Crystal & Space group & System & Theory & Remark & Result & expt. \\
\hline
CuCd2GaSe4 & I-42m & - & r2SCAN+rVV10 & - & bulk modulus K 62 GPa & - \\
MgLiSiS(0001) surface & R$\bar{3}$m, #166 & - & r²SCAN & - & surface energy γ 0.37 J/m² & - \\
In$_6$AgSb & P4/mmm, #123 & - & LDA & - & N(E) within ~0.2 eV of E$_F$ 0.453 states/eV per atom & - \\
ZnCdTe (Zn content 87.5%)/AlGaSb (Al content 62.5%) interface, coherently strained to (110)-oriented InAs & - & - & HSE06 with spin–orbit coupling & this method failed a lab check: barrier for electrons & conduction band lineup (Al$_{0.625}$Ga$_{0.375}$Sb measured from Zn$_{0.875}$Cd$_{0.125}$Te) -0.076 eV & - \\
AlCuMo$_2$ & I4/mmm, #139 & on the lattice of V2CuAl & LDA (VWN) & - & N(E) within ~0.2 eV of E$_F$ 0.496 states/eV per atom; Fermi-surface average of v$_F$ 5.595 10⁵ m/s & - \\
SnFeLaCaO$_6$ & Pc, #7 & - & r2SCAN+U & - & r2SCAN+U BTE phonon MFP at 50% thermal conductivity accumulation at room temperature 49.5 nm; relative weight of four-phonon processes in the scattering of heat-conducting phonons at room temperature (r2SCAN+U Boltzmann transport) 6.7 % & - \\
BiAsO$_3$ & P2$_1$/c, #14 & - & r2SCAN+rVV10 & - & elastic tensor component C$_{44}$ 20.6 GPa; elastic tensor component C$_{55}$ 34.3 GPa; elastic tensor component C$_{66}$ 35.7 GPa; elastic tensor component C$_{15}$ -14.7 GPa; elastic tensor component C$_{25}$ -5.3 GPa; elastic tensor component C$_{35}$ -13.8 GPa & - \\
R-3m B(10-11) on Fm-3m SrO(100) & - & - & r2SCAN+rVV10 with HSE06 band edges & - & valence band lineup (B measured from SrO) 4.04 eV; conduction band lineup (B measured from SrO) 1.32 eV & - \\
gamma-ZrH & - & - & r²SCAN & - & average volume per atom 13.1 Å³ per atom & volume 13.01 Å³/atom (diffraction) \\
AlGaSc & Pnma, #62 & - & r²SCAN & - & PDOS(E$_F$) of scandium 3d orbitals per eV per atom of Sc 1.22; PDOS(E$_F$) of gallium 4s orbitals per eV per atom of Ga 0.025; PDOS(E$_F$) of gallium 4p orbitals per eV per atom of Ga 0.18; PDOS(E$_F$) of aluminum 3p orbitals per eV per atom of Al 0.33 & - \\
SnRu$_5$Sc$_4$ & P4/mmm, #123 & - & r²SCAN & - & bulk modulus K 161 GPa & - \\
NaPuCO5 & P63/mmc & +3.6% biaxial strain in the (11-20) plane, other dimensions held & HSE06 & - & calculated band gap E$_g$ 4.39 eV & - \\
NiCo$_3$Fe$_2$ & C2/m, #12 & - & PBEsol & - & average nearest-neighbor distance at the 12-coordinate Co site 2.474 Å & - \\
Ba3In2O6 & I4/mmm & - & r2SCAN+rVV10 & - & maximum acousto-optic figure of merit M$_2$ for longitudinal waves 2.64 10⁻¹⁵ s³/kg; maximum n⁷p²/(ρv) for Brillouin scattering 127 10⁻⁹ m² s/kg; pressure coefficient of the mean refractive index -0.79 10⁻³ per GPa; highest photoelastic stress coefficient 3.33 per TPa & - \\
MgGeAs2 & I-42d & (101) surface, ending in half a plane of As over Mg & r²SCAN & - & surface energy averaged over both terminations 0.78 J/m²; lowest empty surface level below the bottom of the conduction band 0.48 eV; average of the principal surface stresses (mean of both faces, tension positive) 2.2 N/m & - \\
GaAl3O6 & P-1 & Al vacancy, site 2i at 0.32 0.08 0.68 & r2SCAN with HSE06 band edges & - & charge-state transition level (2-/3-) referenced to the VBM 2.92 eV; charge-state transition level (2-/3-) under the CBM 2.84 eV & - \\
RbPN$_2$ & Fd$\bar{3}$m, #227 & - & rVV10 & - & bulk modulus K 167 GPa & - \\
TlCuMn$_2$Cl$_8$ & P$\bar{3}$, No. 147 & - & r2SCAN+U+rVV10 & - & in-plane (ab) hole effective mass 2.3 m_e; effective hole mass along the crystallographic c axis 6.9 m_e & - \\
PbAtF & P4/nmm, #129 & - & r2SCAN shifted to the HSE06 gap with spin–orbit coupling & - & refractive index perpendicular to the c axis at 589 nm 3.47; refractive index along the c axis at 589 nm 2.67 & - \\
Bi4Ge3O12 & I-43d & As substituting for Bi, 1 in 8 & OFR2 & doubtful: it includes the strain energy of another functional's geometry & substitution energy 0.87 eV & - \\
PbSiGe2 & C2/m & on the lattice of SnSiGe2 & LDA & - & wavenumber of the lowest-lying optical phonon at the Brillouin zone centre (negative if imaginary) 33.50 cm^-1 & - \\
Sr2Pd4Zn3Ga & P-4m2 & - & r²SCAN & - & avg. Bader vol. (Sr) 18.6 Å³; avg. Bader vol. (Pd) 23.5 Å³; avg. Bader vol. (Zn) 16.1 Å³; avg. Bader vol. (Ga) 17.4 Å³ & - \\
MnScAgCl$_6$ & P312, #149 & - & r2SCAN+rVV10 & - & E$_f$ -1.83 eV atom⁻¹ & - \\
Zn$_7$MgO$_8$ & Cm, #8 & - & r²SCAN & - & elastic tensor component C$_{44}$ 41.6 GPa; elastic tensor component C$_{55}$ 39.8 GPa; elastic tensor component C$_{66}$ 39.9 GPa; elastic tensor component C$_{15}$ 0.0 GPa; elastic tensor component C$_{25}$ -0.3 GPa; elastic tensor component C$_{35}$ 0.2 GPa & - \\